Q: What does r2SCAN+U give for Ni2La2O5 (space group P42/m)?
A: The B0 is 146 GPa.

Q: What does SevenNet-0 (machine-learned potential) give for Ga2SrO4 (space group P21/m)?
A: The B0 is 123 GPa.

Task: estimate the r2SCAN result for Cu6Y2Ca (space group P6/mmm).
Answer: B0 77 GPa

Q: What does r2SCAN give for NbCuS2 (space group P63/mmc)?
A: The B0 is 110 GPa.

Q: What does SevenNet-l3i5 (machine-learned potential) give for Sc4Sb3Se (space group Pmm2)?
A: The B0 is 69 GPa.

Q: What does PBEsol give for GaIn2NaI4 (space group P2/m)?
A: The B0 is 18 GPa.

Task: estimate the r2SCAN result for Sc3RuIr2Ge3 (space group Amm2).
Answer: B0 171 GPa

Task: estimate the r2SCAN+rVV10 result for In4Rb9As7 (space group Cmce).
Answer: B0 20 GPa

Q: What does r2SCAN give for Ga2Co4Y2La (space group C2/m)?
A: The B0 is 85 GPa.

Q: What does r2SCAN+rVV10 give for Cd3Si2As2Te4 (space group I-42d)?
A: The B0 is 45 GPa.

Task: estimate the r2SCAN result for Pt9Cr2Hf (space group P4/mmm).
Answer: B0 239 GPa

Q: What does r2SCAN+rVV10 give for ZnCu2Li6Ge3 (space group Imm2)?
A: The B0 is 66 GPa.

Task: estimate the r2SCAN result for W4Sr7O19 (space group C2/m).
Answer: B0 113 GPa

Q: What does r2SCAN give for Al16Ti16Hf15Sc (space group P-3m1)?
A: The B0 is 111 GPa.

Task: estimate the PET-OMAD-S (machine-learned potential) result for CuPd2Ta (space group I4/mmm).
Answer: B0 199 GPa

Task: estimate the PET-OMat-S (machine-learned potential) result for Ir2LaGeP (space group P4/nmm).
Answer: B0 162 GPa

Q: What does PET-MAD-S 1.6 (machine-learned potential) give for SnZn5Sc6 (space group Cmmm)?
A: The B0 is 73 GPa.

Experimentally, BeAl2O4 (Pnma) has a bulk modulus of 240 GPa (chrysoberyl, single crystal, 298 K, adiabatic).
Q: What does r2SCAN+D3 give for BeAl2O4 (space group Pnma)?
A: The B0 is 240 GPa.

Q: What does PBEsol give for RhScLaSi2 (space group I-4m2)?
A: The B0 is 116 GPa.

Task: estimate the r2SCAN result for Ga2Rh4NiMg (space group P4/mmm).
Answer: B0 196 GPa

Task: estimate the PET-OMat-S (machine-learned potential) result for Pt6Fe3Sc2Zr (space group C2/m).
Answer: B0 139 GPa

Task: estimate the r2SCAN result for Nb2Sr2O7 (space group Fd-3m).
Answer: B0 158 GPa

Q: What does r2SCAN give for CaAgF6 (space group P-1)?
A: The B0 is 44 GPa.

Q: What does r2SCAN give for L21 AlZnCu2?
A: The B0 is 137 GPa.

Task: estimate the r2SCAN result for ZrCs2O3 (space group Cmcm).
Answer: B0 47 GPa

As measured, LuPO4 (I41/amd) has a bulk modulus of 169.3 GPa (Hill average of elastic constants measured by Brillouin scattering).
Q: What does RPBE, Reuss's bound, as under hydrostatic pressure give for zircon-type LuPO4?
A: The B0 is 116 GPa.

Task: estimate the SevenNet-0 (machine-learned potential) result for Zr2HfC2 (space group Immm).
Answer: B0 161 GPa

Q: What does r2SCAN give for VNi4Ga (space group C2/m)?
A: The B0 is 210 GPa.

As measured, Sn3N4 (Fd-3m) has a bulk modulus of 149 GPa (γ, spinel, equation of state).
Task: estimate the PBEsol result for spinel Sn3N4.
Answer: B0 177 GPa

In the lab, CoP3 (Im-3) shows a bulk modulus of 152 GPa (skutterudite).
Task: estimate the vdW-DF3-opt2 result for skutterudite CoP3.
Answer: B0 154 GPa

Q: What does r2SCAN give for NiFeLaSi2 (space group I-4m2)?
A: The B0 is 111 GPa.

In experiments on KCN (NaCl type, Fm-3m), the bulk modulus is 14.3 GPa.
Task: estimate the optB88-vdW result for orthorhombic KCN (space group Pmmn).
Answer: B0 19 GPa